Calculated properties

[r2SCAN+U] rhombohedral manganese(II,III) oxide [R-3m]: crystal density = 4.72 g/cm³, energy relative to competing phases = 104 meV/atom; vs expt.: Mn3O4 (hausmannite, I41/amd): density 4.873 g/cm³ (293 K, X-ray density)
[r2SCAN+D4] orthorhombic Ag2ZnBr4 [Fddd]: crystal density = 5.05 g/cm³, energy relative to competing phases = 39 meV/atom
[r²SCAN] monoclinic RuO(SO4) [C2/c]: crystal density = 4.21 g/cm³, energy relative to competing phases = -41 meV/atom, cohesive energy of the solid = 4.57 eV/atom
[r²SCAN] BN [P63/mmc]: crystal density = 2.21 g/cm³, energy relative to competing phases = -1241 meV/atom, cohesive energy of the solid = 6.87 eV/atom; vs expt.: density 2.27 g/cm³ (h-BN), cohesive energy 6.6 eV per atom (hexagonal)
[r²SCAN] VW3C3 [P3m1]: crystal density = 13.86 g/cm³, energy relative to competing phases = 125 meV/atom, cohesive energy of the solid = 7.50 eV/atom, electronic DOS g(E_F) = 0.47 per eV per atom
[r2SCAN+rVV10] trigonal LiSiO [P-3m1]: crystal density = 2.23 g/cm³, energy relative to competing phases = 264 meV/atom, cohesive energy of the solid = 4.77 eV/atom, electronic DOS g(E_F) = 0.10 per eV per atom
[r²SCAN] cubic MgNbRh2 [Fm-3m]: crystal density = 8.76 g/cm³, cohesive energy of the solid = 5.29 eV/atom, electronic DOS g(E_F) = 0.77 per eV per atom
[r²SCAN] NaTl [Cmcm]: crystal density = 6.42 g/cm³, energy relative to competing phases = 48 meV/atom, cohesive energy of the solid = 1.70 eV/atom, electronic DOS g(E_F) = 0.47 per eV per atom
[r2SCAN+rVV10] Na2Cu2ZrS4 [C2/m]: crystal density = 3.98 g/cm³, energy relative to competing phases = -2 meV/atom, cohesive energy of the solid = 4.43 eV/atom
[r²SCAN] orthorhombic NaPtGa [Pnma]: crystal density = 8.57 g/cm³, cohesive energy of the solid = 3.77 eV/atom, electronic DOS g(E_F) = 0.32 per eV per atom
[r2SCAN+U] orthorhombic CrUO6 [Ama2]: crystal density = 3.72 g/cm³, energy relative to competing phases = 12 meV/atom
[GGA-PBEsol] 2H-silver aluminate: crystal density = 6.324 g/cm³, avg. NN distance r_NN = 1.962 Å, lattice parameter along the a axis = 2.882 Å, c-axis length = 12.18 Å, avg. NN distance at the Al site (6 neighbors) = 1.920 Å; vs expt.: a = 2.896, c = 12.219 Å (diffraction)
[r²SCAN] triclinic K2Sr2W3O12 [P1]: crystal density = 4.83 g/cm³, cohesive energy of the solid = 5.94 eV/atom
[r2SCAN+U+rVV10] tetragonal Rb2W2NCl5 [P4/mmm]: crystal density = 5.30 g/cm³, energy relative to competing phases = 375 meV/atom
[r2SCAN+U] rhombohedral NiMn2WO6 [R3]: crystal density = 6.67 g/cm³, energy relative to competing phases = 38 meV/atom
[r2SCAN+U] tetragonal iron tetrafluoride [P42/mnm]: crystal density = 3.42 g/cm³, energy relative to competing phases = 69 meV/atom
[GGA-PBEsol] trigonal LiCdInS2 [P3m1]: crystal density = 4.34 g/cm³
[r²SCAN] monoclinic Ti7O9 [C2/m]: crystal density = 4.89 g/cm³, energy relative to competing phases = 98 meV/atom, cohesive energy of the solid = 6.58 eV/atom, electronic DOS g(E_F) = 0.41 per eV per atom
[GGA-PBE] cubic Sr4Fe3PtO12 [Im-3m]: crystal density = 6.35 g/cm³, energy relative to competing phases = 45 meV/atom, cohesive energy of the solid = 5.04 eV/atom, electronic DOS g(E_F) = 0.08 per eV per atom
[r2SCAN+U] orthorhombic PbVO3 [Pnma]: crystal density = 8.59 g/cm³, energy relative to competing phases = 70 meV/atom
[r2SCAN+rVV10] orthorhombic tungsten difluoride dioxide [P212121]: crystal density = 5.84 g/cm³, energy relative to competing phases = 102 meV/atom, cohesive energy of the solid = 5.71 eV/atom
[GGA-PBE] cubic CeB3C3 [Pm-3n]: crystal density = 6.00 g/cm³, energy relative to competing phases = 317 meV/atom, cohesive energy of the solid = 6.73 eV/atom, electronic DOS g(E_F) = 0.86 per eV per atom
[r²SCAN] rhombohedral cesium lead fluoride: crystal density = 5.97 g/cm³, energy relative to competing phases = -15 meV/atom, cohesive energy of the solid = 3.93 eV/atom; vs expt.: CsPbF3 (Pm-3m): density 6 g/cm³
[r2SCAN+rVV10] trigonal Hf2NF2 [P-3m1]: crystal density = 10.93 g/cm³, energy relative to competing phases = 350 meV/atom, cohesive energy of the solid = 6.54 eV/atom, electronic DOS g(E_F) = 0.20 per eV per atom
[r2SCAN+D4] NbOBr2 [P-1]: crystal density = 4.79 g/cm³
[r²SCAN] Cs3FeS3 [P63/m]: crystal density = 3.11 g/cm³, cohesive energy of the solid = 3.31 eV/atom
[r2SCAN+rVV10] cubic Cs2KYI6 [Fm-3m]: crystal density = 3.92 g/cm³, energy relative to competing phases = 43 meV/atom, cohesive energy of the solid = 3.25 eV/atom
[r²SCAN] NaPd2H2 [R-3m]: crystal density = 6.73 g/cm³, energy relative to competing phases = 85 meV/atom, cohesive energy of the solid = 2.94 eV/atom, electronic DOS g(E_F) = 0.22 per eV per atom
[r²SCAN] cubic AcAgH3 [Pm-3m]: crystal density = 8.49 g/cm³, energy relative to competing phases = 367 meV/atom, cohesive energy of the solid = 2.85 eV/atom, electronic DOS g(E_F) = 0.28 per eV per atom
[r²SCAN] orthorhombic MgFeB4 [Cmmm]: crystal density = 4.03 g/cm³, cohesive energy of the solid = 5.40 eV/atom, electronic DOS g(E_F) = 0.018 per eV per atom
[r²SCAN] cubic LuRh3H [Pm-3m]: crystal density = 12.44 g/cm³, cohesive energy of the solid = 5.17 eV/atom, electronic DOS g(E_F) = 0.65 per eV per atom
[r²SCAN] cubic Nb3Sb7 [Im-3m]: crystal density = 7.81 g/cm³, cohesive energy of the solid = 3.79 eV/atom, electronic DOS g(E_F) = 0.893 per eV per atom